First-principles data

Task: estimate the r²SCAN+rVV10 result for Cs3K2NaI6 (C2/m).
Answer: computed electronic band gap 4.30 eV

Task: estimate the HSE result for C22H46N6S2 (P-1).
Answer: computed electronic band gap 5.18 eV

Task: estimate the HSE result for monoclinic strontium lanthanum oxide Sr$_3$La$_4$O$_9$ (Cc, monoclinic).
Answer: computed electronic band gap 5.31 eV

Q: What does r²SCAN+U give for rhombohedral SrNi(CO$_3$)$_2$ (R$\bar{3}$, rhombohedral)?
A: The computed electronic band gap is 4.06 eV.

Q: What does an optimally tuned hybrid with spin-orbit coupling give for tetragonal ordered Ga$_{0.75}$Al$_{0.25}$P (I$\bar{4}$2m, tetragonal)?
A: The computed electronic band gap is 2.39 eV.

Q: What does HSE give for Cs2GdHoSe4 (P-3m1) (remark: 4f levels left out)?
A: The computed electronic band gap is 2.65 eV.

Task: estimate the r²SCAN result for orthorhombic intermetallic Y$_3$Zn (Immm, orthorhombic).
Answer: computed electronic band gap 0.00 eV

Q: What does GGA-PBEsol give for trigonal scandium bismuth antimonide Sc$_2$BiSb (P3m1, trigonal) (superlattice with 4/4 periodicity)?
A: The computed electronic band gap is 0.00 eV.

Task: estimate the revPBE0 result for Lu2Si2O7 (C2/m).
Answer: computed electronic band gap 7.40 eV
In experiments on it, the optical gap is 7.15 eV (10 K, exciton peak in synchrotron VUV luminescence excitation).

Task: estimate the HSE result for NaCuF2 (R-3m).
Answer: computed electronic band gap 3.59 eV

Q: What does HSE give for leucophanite (NaCaBeSi$_2$O$_6$F)?
A: The computed electronic band gap is 7.30 eV.

Task: estimate the r²SCAN+U result for monoclinic lanthanum manganese rhodium oxide LaMnRhO$_4$ (P2$_1$, monoclinic).
Answer: computed electronic band gap 0.95 eV

Task: estimate the HSE result for tetragonal gold gallium selenide AuGaSe$_2$(101) (P4$_2$/m, tetragonal) (slab thickness = 17.6 Å).
Answer: computed electronic band gap 3.01 eV

Q: What does rVV10 give for trigonal ordered Hf$_{0.25}$Ti$_{0.75}$S$_{0.75}$Se$_{1.25}$ (P3m1, trigonal)?
A: The computed electronic band gap is 0.00 eV.

Q: What does GGA-PBEsol give for orthorhombic Sc$_4$C$_2$As (Cmcm, orthorhombic)?
A: The computed electronic band gap is 0.00 eV.

Task: estimate the r²SCAN result for Rb2TlGaSe6 (Cm) (on the lattice of K2TlGaSe6).
Answer: computed electronic band gap 0.33 eV